DFT results

Br3 Cd2 Ga1 Te2 (space group P3m1) was studied in DFT-r2SCAN, where its formation energy equals -0.75 eV/atom.
Within DFT-r2SCAN, Mn2 O4 Si1 (space group I-42d) is found to have a formation energy of -2.42 eV/atom. Measurements on Mn2 O4 Si1 (tephroite, Pnma) find a formation enthalpy of -413.5 kcal/mol (298 K).
N4 Ti3 (space group C2/m) was studied in DFT-r2SCAN, where its formation energy equals -1.64 eV/atom.
Within DFT-PBE, F6 Ga1 Tl3 (space group P21/c) is found to have a formation energy of -2.16 eV/atom.
KTlPb2S3 (space group P21/m) was studied in r2SCAN+rVV10, where its formation energy equals -0.73 eV/atom.
spinel FeCr2S4 (space group Fd-3m) was studied in r2SCAN+rVV10, where its formation energy equals -0.93 eV/atom. In the lab, it shows a formation enthalpy of -566.8 kJ/mol, or -0.8392 eV/atom (daubreelite, 298.15 K).
Be1 F7 Sc1 Sr1 (space group P21/m) was studied in DFT-r2SCAN, where its formation energy equals -3.98 eV/atom.
Within DFT-r2SCAN, Ba3Si2B6O16 (space group P-1) is found to have a formation energy of -2.92 eV/atom.
Within DFT (LDA), In3 P2 Sb1 (space group I-4m2) (remark: doubtful: it includes the strain energy of another functional's geometry) is found to have a formation energy of -0.14 eV/atom.
Within DFT-r2SCAN, Al1 Cu2 Ni2 (space group I4/mmm) is found to have a formation energy of -0.26 eV/atom.
BN (space group P63/mmc) was studied in DFT-r2SCAN, where its formation energy equals -1.38 eV/atom. In the lab, it shows a formation enthalpy of -250 kJ/mol, or -1.3 eV/atom (298 K, NIST-JANAF thermochemical tables).
Within r2SCAN+rVV10, Hg4ZrCl5 (space group Cmmm) is found to have a formation energy of -1.16 eV/atom.
Within DFT-r2SCAN, Cd1 Ge1 Rh2 (space group P4/mmm) is found to have a formation energy of -0.41 eV/atom.
Within DFT-PBEsol, Ca1 Hg1 Te3 Zn1 (space group P3m1) is found to have a formation energy of -0.56 eV/atom.
Bi1 I1 S1 (space group P3m1) was studied in rev-vdW-DF2, where its formation energy equals -0.42 eV/atom. Experimentally, Bi1 I1 S1 (Pnma) has a formation enthalpy of -121.7 kJ/mol, or -0.4204 eV/atom (powder, 298 K, EMF of concentration cells).
Ba1 Cu2 H1 (space group P3m1) was studied in DFT-r2SCAN, where its formation energy equals -0.05 eV/atom.
Al1 Ca2 Co1 O5 (space group Ima2) was studied in r2SCAN+U, where its formation energy equals -2.75 eV/atom.
Within r2SCAN+rVV10, Cr1 Fe1 N4 Sc2 (space group C2) is found to have a formation energy of -1.33 eV/atom.
Br2 Cd2 Rb1 Sb1 (space group P-4m2) was studied in r2SCAN+rVV10, where its formation energy equals -0.87 eV/atom.
Within r2SCAN+rVV10, SnP2N4 (space group Cm) is found to have a formation energy of -0.37 eV/atom.
Ba1 Ga2 Ni1 (space group Cmcm) was studied in DFT-r2SCAN, where its formation energy equals -0.47 eV/atom.
H1 N1 Sr1 (space group R3m) was studied in r2SCAN+rVV10, where its formation energy equals -0.84 eV/atom.
F1 Na1 (space group P42/m) was studied in r2SCAN+rVV10, where its formation energy equals -2.94 eV/atom. As measured, F1 Na1 (rock-salt, Fm-3m) has a formation enthalpy of -136 kcal/mol, or -2.949 eV/atom.
Br6 Zn1 (space group I41/a) was studied in DFT-PBE, where its formation energy equals -0.40 eV/atom.
Within LAK, Ag1 Li7 O4 (space group Cm) (remark: doubtful: it includes the strain energy of another functional's geometry) is found to have a formation energy of -1.73 eV/atom.
Within DFT-r2SCAN, Lu2 S2 Te1 (space group R-3m) is found to have a formation energy of -1.97 eV/atom.
CsSnF3 (space group R3m) was studied in r2SCAN+rVV10, where its formation energy equals -2.70 eV/atom.
Ba2HoSbO6 (space group Fm-3m) was studied in DFT-r2SCAN, where its formation energy equals -2.98 eV/atom.
Fe3Al (space group Pm-3n) was studied in DFT-PBE, where its formation energy equals -0.14 eV/atom. In experiments on Fe3Al (Fm-3m), the formation enthalpy is -78 kJ/mol (assessed experimental data).
Mn2MoO6 (space group P42/mnm) was studied in r2SCAN+rVV10, where its formation energy equals -2.13 eV/atom.
Within DFT-PBE, Al1 Ru2 Ta1 (space group P4/mmm) is found to have a formation energy of -0.66 eV/atom.
F1 O5 Ti2 Y1 (space group P21/m) was studied in DFT-r2SCAN, where its formation energy equals -3.62 eV/atom.